Computed values

| crystal | space group | system | theory | remark | theoretical band gap [eV] | experiment |
|---|---|---|---|---|---|---|
| manganese chromate | C2/m | - | HSE06 | - | 2.23 | - |
| ErAu2In | Fm-3m | - | PBEsol | 4f levels left out | 0.00 | - |
| Li7SbO6 | R3 | - | HSE06 | - | 5.67 | - |
| AcP5 | P21/m | - | HSE06 | - | 0.49 | - |
| copper(II) carbodiimide | Cmcm | - | HSE06 | - | 2.00 | - |
| Y5Co2O12 | P1 | - | r2SCAN+U | - | 0.64 | - |
| Mg2CdZnS4 | P3m1 | under biaxial strain of +2.4% in the (0001) plane, other dimensions fixed | HSE06 | - | 2.95 | - |
| Sn4C2TeSe | P-6m2 | - | N12 | doubtful: it relaxed to a cell whose proportions differ from the given one's by over 8% | 0.00 | - |
| AgCd2GaS4 | Pm | - | PBEsol | - | 0.00 | AgCd2GaS4 (Pmn21): band gap 2.28 eV (single crystal, 297 K, optical absorption edge) |
| MgTiNi14 | P4/mmm | - | r²SCAN | - | 0.00 | - |
| ZrFe4As2 | P42/mnm | - | r²SCAN | - | 0.00 | - |
| Nb3Al2 | P4/mbm | - | r²SCAN | - | 0.00 | - |
| Ba2InGaO5 | Imma | - | GW (G0W0 from r2SCAN) | - | 3.38 | - |
| Cd2SnGeAs4 | I-4 | - | HSE06 | - | 0.41 | - |
| PZT 50/50 | Cm | - | r²SCAN | - | 3.21 | - |
| RbSc(SeO3)2 | P63mc | - | HSE06 | - | 5.93 | optical gap 4.9 eV (298 K, UV-vis diffuse reflectance) |